According to r2SCAN+rVV10, amorphous Si93O7 at 2.376 g/cm³ (remark: a learned potential made the glass) has a Young's modulus of 114.479 GPa, a mean coordination of 3.843, a mean bond length of 2.298 Å, a formation energy of -0.025 eV/atom and a pressure of 1.508 GPa.
At the PBEsol level, tetragonal Fe3Ta2La (space group P4/mmm, tetragonal) (spins ferromagnetic) shows a magnetic moment of 0.0 μB/atom.
At the r²SCAN level, orthorhombic MoW5 (space group Cmmm, orthorhombic) shows a formation energy of 0.0 eV/atom.
At the r²SCAN level, tetragonal Zn3Cu12Si (space group P4/mmm, tetragonal) shows an interband ε2 (3 eV) of 8.4 and an interband ε2 (5 eV) of 6.5.
At the r2SCAN+rVV10 level, TiO2(110) [P4_2/mnm] covered by BP(110) shows a work of separation of 0.744 J/m², a shortest distance across of 1.46 Å and an interface dipole of -0.0219 eV.
At the r²SCAN level, Pd3Cu12Au (space group P4/mmm) shows a colour CIELAB (L*) of 84, a colour CIELAB (a*) of 2, a colour CIELAB (b*) of 7 and a colour CIELAB (C*) of 7.
According to r2SCAN+rVV10 shifted to the HSE06 gap, Tl3LaTm2Se6 (space group C2/m) (remark: 4f levels left out) has a theoretical onset above band gap of 1.03 eV, an onset of direct absorption at 10 per μm of 3.33 eV, a direct absorption at 589 nm of 0.069 per μm and an efficiency of an ideal solar cell 0.5 μm thick by direct absorption of 5.6 %.
According to r2SCAN+U+rVV10, CaMn(C3H2O4)2·4H2O (space group C2/c) has a barrier to sliding of 23.63 meV/Å² and a barrier to sliding, at the harder gap if there are two of 23.63 meV/Å².
According to r²SCAN, tetragonal HgCeSbO (space group P4/nmm, tetragonal) has a hole mass (in the ab plane) of 1.1 m_e and a hole mass (along c) of 3.6 m_e.
At the PET-OMAD-S+D3(BJ) (machine-learned potential) level, LiPbP (space group P4/nmm) shows a volume of 19 Å³/atom.
At the r²SCAN level, hexagonal AlAuZr (space group P-62m, hexagonal) shows an absorption of a small sphere in water (400 to 700 nm) of 13 μm²/μm³ and an absorption of a small sphere in water (700 to 1350 nm) of 4.0 μm²/μm³.
At the r2SCAN+rVV10 with HSE06 band edges level, a terbium antisite on the potassium site (Tb_K) in rhombohedral TbKS2 (space group R-3m, rhombohedral) (remark: further charges may be stable; 4f levels left out) shows a transition level above valence band (+2/+1) of 2.95 eV, a transition level below conduction band (+2/+1) of 0.25 eV, a transition level above valence band (+1/0) of 3.13 eV and a transition level below conduction band (+1/0) of 0.06 eV.
At the r²SCAN level, Mo3Te4Se2 (space group P3m1) shows a r2SCAN gap without the coupling of 0.36 eV.
At the r2SCAN+U shifted to the HSE06 gap level, NaFeP2O6F2 (space group P21/c) shows an onset of direct absorption at 1 per μm of 4.16 eV, a theoretical onset above band gap of 0.07 eV, an onset of direct absorption at 10 per μm of 4.39 eV, a direct absorption at 589 nm of 0.00 per μm and an efficiency of an ideal solar cell 0.5 μm thick by direct absorption of 0.0 %.
At the r²SCAN level, Y2AuMg (space group Fm-3m) shows a volume of 25 Å³/atom.
At the r²SCAN level, orthorhombic La2NCl3 (space group Ibam, orthorhombic) shows an elastic constant (C44) of 3.0 GPa, an elastic constant (C55) of 7.9 GPa and an elastic constant (C66) of 28.4 GPa.
At the r2SCAN+rVV10 level, monoclinic SnHgAg2TeSe3 (space group Cm, monoclinic) (remark: without LO-TO splitting) shows a highest zone-center phonon of 229 cm-1.
At the LC-ωPBE level, monoclinic TaCsAs2O8 (space group C2/m, monoclinic) (+1% biaxial strain in the (010) plane) shows a theoretical band gap of 10.9 eV.
According to r2SCAN+rVV10, C24H26N4 (space group P-1) has a formation energy of 0.0 eV/atom.
According to r2SCAN+rVV10, BaSn2Sb2 (space group R-3m) has an electrons per atom (filled shells, Sb 5s) of 1.7, a band centre from the Fermi level (filled shells, Sb 5s) of -9.84 eV, an electrons per atom (filled shells, Sb 5p) of 3.9 and a band centre from the Fermi level (filled shells, Sb 5p) of -3.06 eV.
At the r2SCAN+SOC level, a neutral yttrium vacancy defect (Vac_Y) in cubic Zn4ZrY (space group F-43m, cubic) (24-atom cell) shows a density of states within about 0.4 eV of the Fermi level of 0.744 states/eV per atom.
At the r2SCAN+rVV10 level, Sn2SeS3 (space group P-1) shows an electron effective mass of 0.40 m_e.
At the r²SCAN level, a (105)-oriented tetragonal Cu2Pd3 surface (space group I4/mmm, tetragonal) shows an adsorption energy of F by r2SCAN of -0.02 eV.
According to r²SCAN, cubic HfTe3O8 (space group Ia-3, cubic) has a volume of 15 Å³/atom. In experiments on HfTe3O8 (Ia-3), the volume is 14.99 Å³/atom (diffraction).